Simulation summary

We ran r²SCAN on Pd6GaAs in P4/mmm, #123 and found that its ⟨ε_2^inter⟩ (800–2500 nm) is 46.

When SrCuScS3 in C2/m, #12 is calculated with HSE, the computed min. direct gap is 1.45 eV and the computed band gap with SOC is 1.37 eV. Experimentally, SrCuScS3 (Cmcm) has a band gap of 2.24 eV (powder, diffuse reflectance).

We ran MACE-MPA-0 (machine-learned potential) on Co4Ga3Ge in R-3m, #166 (remark: without LO-TO splitting) and found that its top zone-centre optical mode is 220 cm⁻¹.

When RbAgSb2S4 in C2, #5 (with the lattice vectors of RbKSb2S4) is calculated with r²SCAN (remark: doubtful: a control may not isolate what it is meant to, or may not be quite as described), the computed E_gap is 1.75 eV.